Laboratory data

composition, source, conventional cell volume [Å³]
"H3C2Cl3 (P21/c, 32 atoms per cell, 100 K, diffraction)", experimental, 499.5
"TaMn2 (MgZn2 type (C14), P63/mmc, Z = 4)", experimental, 162.6
"AgCd (β', B2, Pm-3m, 2 atoms per cell, phase below 210 °C)", experimental, 36.93
"NaSn5 (P-421m, Z = 2)", experimental, 347.4
"Fe3O4 (Fd-3m, 56 atoms per cell, 14 K, diffraction)", experimental, 588.8
"YNi4Cd (F-43m, Z = 4, single crystal, 295 K, powder XRD with Si standard)", experimental, 347.6
"Bi (R-3m, hexagonal axes, 6 atoms per cell, 4.2 K, X-ray diffraction)", experimental, 209.9
"Cu3BiS3 (P212121, 28 atoms per cell, diffraction)", experimental, 539.2
"VN (cubic, Fm-3m, 8 atoms per cell, 298 K)", experimental, 69.93
"LiZnP (F-43m, Z = 4, experimental value quoted from Pearson's Handbook)", experimental, 193
"CuFeO2 (CsCl2I type, R-3m, hexagonal axes, Z = 3)", experimental, 135.7
"ThGeO4 (zircon (β), I41/amd, 24 atoms per cell, hydrothermally prepared)", experimental, 342.1
"CdHg(SCN)4 (I-4, Z = 2, single crystal, X-ray diffraction)", experimental, 561.1
"AuCu3 (L1_2, Pm-3m, 4 atoms per cell, 293 K)", experimental, 52.45
"ZnCr2O4 (normal spinel, Fd-3m, 56 atoms per cell, 298 K, powder X-ray diffraction)", experimental, 577.8
"Gd2SnS5 (Pbam, 16 atoms per cell, 293 K, diffraction)", experimental, 333.7
"Nb4GaS8 (F-43m, Z = 4, 50 K, diffraction)", experimental, 996
"MnSiO3 (P-1, Z = 10, diffraction)", experimental, 579.8
"La2Fe25P12 (Pbam, 78 atoms per cell, diffraction)", experimental, 973.7
"LiCaP3O9 (P-1, 28 atoms per cell, 296 K, diffraction)", experimental, 329.4
"Cu5Zn8 (gamma-brass type, I-43m, Z = 4, neutron diffraction)", experimental, 697.6
"Au3Lu3Sb4 (Au3Y3Sb4 type, I-43d, 40 atoms per cell)", experimental, 919.2
"Si (Fd-3m, 8 atoms per cell, 298 K)", experimental, 160.1
"C9H10Cl2CuN2 (P-1, 48 atoms per cell, 298 K, diffraction)", experimental, 586.4